Calculated properties

Formula	Symmetry	System	Functional	Result	experiment
rhombohedral ordered In0.5Ga0.5N	R3m	uniaxial [0001] strain of +3%	DFT (PBEsol)	unit-cell parameter a 3.324 Å; c 17.02 Å; crystallographic density D_x 6.499 g/cc; mean nearest-neighbor separation 2.009 Å; d_min(Ga–first shell) 1.948 Å; longest center-to-vertex distance in the Ga coordination polyhedron 2.024 Å	-
Ti3MoAl2N2	P3m1	-	DFT (PBE)	unit-cell parameter a 2.997 Å; c 13.58 Å	-
B1 rubidium chloride	-	-	DFT (PBEsol)	unit-cell parameter a 6.543 Å; crystallographic density D_x 2.867 g/cc; mean nearest-neighbor separation 3.272 Å; avg. distance from Rb to its 6 NNs 3.272 Å	a = 6.553 Å (rock-salt), density = 2.8057 g/cm³ (273 K)
WMo3S3Se5	P3m1	As substituting for Se (site 3 of 5), 6.67% As	PBE+D3(BJ)	unit-cell parameter a 3.230 Å; c 24.74 Å; ⟨d⟩ from the doped site to its 3 NNs 2.527 Å; relative change in volume per atom -0.801 %	-
cubic dilithium sulfide	-	-	DFT (PBEsol)	unit-cell parameter a 5.655 Å; crystallographic density D_x 1.687 g/cc; mean nearest-neighbor separation 2.449 Å; d_min(S–first shell) 2.449 Å; longest center-to-vertex distance in the S coordination polyhedron 2.449 Å	a = 5.72 Å (anti-fluorite, 298 K), density = 1.66 g/cm³ (given as specific gravity)
rhombohedral GeSb2Te4 (GST-124)	R3m	Au(Ge) center, 1/4 substitution	rev-vdW-DF2	unit-cell parameter a 4.258 Å; relative change in volume per atom -1.944 %	-
cubic barium difluoride	-	under 6 GPa	DFT (PBEsol)	unit-cell parameter a 5.971 Å; crystallographic density D_x 5.471 g/cc; mean nearest-neighbor separation 2.585 Å; d_min(Ba–first shell) 2.585 Å; longest center-to-vertex distance in the Ba coordination polyhedron 2.585 Å; dilatation ΔV/V -7.635 %	BaF2 (CaF2 type (C1), Fm-3m) at ambient pressure: a = 6.18 Å; BaF2 (fluorite, Fm-3m) at ambient pressure: density = 4.89 g/cm³ (single crystal)
rhombohedral NaNbN2	R-3m	-	DFT (r2SCAN)	unit-cell parameter a 3.125 Å; c 16.85 Å; crystallographic density D_x 5.031 g/cc; mean nearest-neighbor separation 2.204 Å	a = 3.144, c = 16.942 Å (single crystal, single-crystal diffraction)
zinc-blende AlAs	F-43m	-	DFT (PBEsol)	unit-cell parameter a 5.685 Å; crystallographic density D_x 3.684 g/cc; mean nearest-neighbor separation 2.462 Å; d_min(As–first shell) 2.462 Å; longest center-to-vertex distance in the As coordination polyhedron 2.462 Å	a = 5.661 Å (zincblende, 298 K), density = 3.731 g/cm³ (cubic, single crystal)
AlB2-type TaB2	P6/mmm	-	DFT (PBEsol)	unit-cell parameter a 3.087 Å; c 3.291 Å; crystallographic density D_x 12.39 g/cc; mean nearest-neighbor separation 1.997 Å; avg. distance from Ta to its 12 NNs 2.426 Å	a = 3.1, c = 3.3 Å (hexagonal), density = 12.6 g/cm³ (AlB2 type, X-ray)
InAl2PAs2	P3m1	-1.5% uniaxial strain along [1-100]	DFT (PBEsol)	unit-cell parameter a 4.018 Å; c 9.996 Å; crystallographic density D_x 4.112 g/cc; mean nearest-neighbor separation 2.439 Å; d_min(P–first shell) 2.375 Å; longest center-to-vertex distance in the P coordination polyhedron 2.441 Å	-
hexagonal ordered Mg0.5Zn0.5O	P-6m2	uniaxial [1-100] strain of -1%	DFT (PBEsol)	unit-cell parameter a 3.451 Å; c 4.288 Å; crystallographic density D_x 4.532 g/cc; mean nearest-neighbor separation 2.000 Å; d_min(Zn–first shell) 2.001 Å; longest center-to-vertex distance in the Zn coordination polyhedron 2.144 Å	-
TeO3	R-3c	-	DFT (r2SCAN)	unit-cell parameter a 4.936 Å; c 13.06 Å; crystallographic density D_x 6.348 g/cc; mean nearest-neighbor separation 1.914 Å	a = 4.908, c = 13.061 Å (diffraction), density = 5.08 g/cm³ (288 to 298 K)
trigonal Zn6S5Te	P3m1	Cl(S) center (site 4 of 5), 1/20 substitution	DFT (PBEsol)	unit-cell parameter a 3.896 Å; c 19.07 Å; ⟨d⟩ from the doped site to its 4 NNs 2.533 Å; relative change in volume per atom 1.465 %	-
rhombohedral TlBiS2 (thallium bismuth disulfide)	R-3m	-	DFT (PBEsol)	unit-cell parameter a 4.084 Å; c 21.70 Å; crystallographic density D_x 7.590 g/cc; mean nearest-neighbor separation 2.904 Å	a = 4.104, c = 21.93 Å (X-ray diffraction)
trigonal K1.5Na0.5CrO4	-	under 4.5 GPa	DFT (r2SCAN)	unit-cell parameter a 5.612 Å; c 7.296 Å; crystallographic density D_x 3.107 g/cc; mean nearest-neighbor separation 1.892 Å; d_min(Na–first shell) 2.248 Å; longest center-to-vertex distance in the Na coordination polyhedron 2.248 Å	K1.5Na0.5CrO4 (hexagonal, P-3m1) at ambient pressure: density = 2.767 g/cm³; K1.5Na0.5CrO4 (P-3m1) at ambient pressure: a = 5.858, c = 7.523 Å (diffraction)
C54-titanium disilicide	-	-	DFT (PBEsol)	unit-cell parameter a 4.758 Å; unit-cell parameter b 8.177 Å; c 8.505 Å; crystallographic density D_x 4.177 g/cc; mean nearest-neighbor separation 2.523 Å; d_min(Ti–first shell) 2.537 Å	a = 4.8, b = 8.268, c = 8.552 Å (diffraction, on the paper's own axes), density = 4.13 g/cm³ (pycnometry)
gamma-titanium monoaluminide	P4/mmm	biaxial ε_∥ = +1.5%, (001) plane	DFT (PBEsol)	unit-cell parameter a 2.836 Å; c 3.976 Å; crystallographic density D_x 3.886 g/cc; mean nearest-neighbor separation 2.824 Å; d_min(Al–first shell) 2.824 Å; longest center-to-vertex distance in the Al coordination polyhedron 2.836 Å	TiAl (tetragonal P4/mmm): a = 2.831, c = 4.067 Å (phase in multiphase Ta-doped Ti-Al alloy, XRD Rietveld refinement); unstrained TiAl (γ, L1_0, P4/mmm): density = 3.837 g/cm³
trigonal TiSnS3Se	P3m1	vanadium at the Sn position, 1/4 substitution	PBE+D3(BJ)	unit-cell parameter a 3.520 Å; c 11.51 Å; ⟨d⟩ from the doped site to its 6 NNs 2.403 Å; relative change in volume per atom -3.021 %	-
L12 Ni3Ge	-	under 8 GPa	DFT (PBEsol)	unit-cell parameter a 3.486 Å; crystallographic density D_x 9.753 g/cc; mean nearest-neighbor separation 2.465 Å; d_min(Ni–first shell) 2.465 Å; longest center-to-vertex distance in the Ni coordination polyhedron 2.465 Å; dilatation ΔV/V -3.315 %	Ni3Ge (ordered Cu3Au type, Pm-3m) at ambient pressure: a = 3.57 Å
orthorhombic ordered CdS0.25Se0.75	Pmm2	-	DFT (LDA)	unit-cell parameter a 4.216 Å; unit-cell parameter b 8.438 Å; c 5.952 Å; crystallographic density D_x 5.636 g/cc; mean nearest-neighbor separation 2.556 Å; avg. distance from Se to its 4 NNs 2.604 Å	-
D022 titanium trialuminide	-	biaxial ε_∥ = +0.75%, (001) plane	DFT (PBEsol)	unit-cell parameter a 3.844 Å; c 8.530 Å; crystallographic density D_x 3.395 g/cc; mean nearest-neighbor separation 2.718 Å; d_min(Al–first shell) 2.718 Å; longest center-to-vertex distance in the Al coordination polyhedron 2.871 Å	unstrained TiAl3 (I4/mmm): density = 3.3 g/cm³; unstrained TiAl3 (TiAl3 type (DO22), I4/mmm): a = 3.85, c = 8.6 Å
AlBN2	Cm	-0.5% biaxial strain in the (001) plane	rev-vdW-DF2	unit-cell parameter a 5.645 Å; unit-cell parameter b 2.709 Å; c 4.857 Å; crystallographic density D_x 3.029 g/cc; mean nearest-neighbor separation 1.589 Å; d_min(Al–first shell) 1.846 Å	-
hexagonal Mo3ReS8	P-6m2	under 1.5 GPa	PBE+D3(BJ)	unit-cell parameter a 3.127 Å; c 23.59 Å; crystallographic density D_x 6.070 g/cc; mean nearest-neighbor separation 2.394 Å	-